First-principles data

formula  symmetry  case  experimental value  theory  remark  maximum zone-center phonon frequency (no LO-TO splitting) [cm⁻¹]
PbCuRh2  Fm-3m  -  -  PBEsol  without LO-TO splitting  189
HfSn2O4  P4_2/mbc  -  -  CHGNet 0.3.0 (machine-learned potential)  without LO-TO splitting  546
ZrHfCa2Sb4  P2/m  -  -  r2SCAN  without LO-TO splitting  201
AgInTe2  I-42m  -  AgInTe2 (I-42d): highest zone-centre phonon 168 cm⁻¹ (far-infrared reflectivity)  PBEsol  without LO-TO splitting  211
ZnCsAs  P6_3/mmc  -  -  PBEsol  without LO-TO splitting  233
Al2InP3  P3m1  under 2 GPa  -  r2SCAN  without LO-TO splitting  458
Pt7Nb6  R-3m  -  -  r2SCAN  without LO-TO splitting  269
Sn2SSeTe2  P3m1  -  -  HSE06+D3(BJ)  without LO-TO splitting  289
RuCo3Rh8Mo4  Cm  -  -  MACE-MPA-0 (machine-learned potential)  without LO-TO splitting  241
BiBa4Cl5  Immm  -  -  r2SCAN  without LO-TO splitting  177
GaAgSeTe  Cc  under 6 GPa  -  r2SCAN  without LO-TO splitting  267
In2ScYN4  P4mm  (001) biaxial strain, ε = -2%  -  HSE06  without LO-TO splitting  614
CdAuKS2  P2/c  -  -  MACE-MPA-0 (machine-learned potential)  doubtful: it relaxed to a cell whose proportions differ from the given one's by over 8%; without LO-TO splitting  322
wurtzite ZnO  P63mc  -3% biaxial strain in the (10-10) plane, other dimensions held  ZnO (P63mc): highest zone-centre phonon 552 cm⁻¹ (the silent B1 mode, at 10 K, by inelastic neutron scattering, on a single crystal)  PBEsol+U  without LO-TO splitting  593
CdPb2S3  I4/mmm  -  -  LDA  without LO-TO splitting  261
RbKH2F4  I422  under 8 GPa  -  r2SCAN+D3(BJ)-ATM  without LO-TO splitting  1546
LaRhIn4Si2  P4/mmm  -  -  PET-MAD-S 1.6 (machine-learned potential)  without LO-TO splitting  473
TlRbSe  R3m  -  -  MACE-MPA-0 (machine-learned potential)  without LO-TO splitting  116
C7H3KN2O6  C2/c  -  -  r2SCAN+rVV10  without LO-TO splitting  3219
guyanaite (CrO2H)  Pmn2_1  -  -  r2SCAN+U  without LO-TO splitting  2439
AgGdO  P4/nmm  -  -  MACE-MPA-0 (machine-learned potential)  without LO-TO splitting  483
AgCo3Mo2  P-6m2  -  -  r2SCAN  without LO-TO splitting  245
RuMn2C6P6  P-31m  -  -  PBEsol  not the ground state; without LO-TO splitting  1240
SrHg  Pm-3m  -  -  SCAN  without LO-TO splitting  95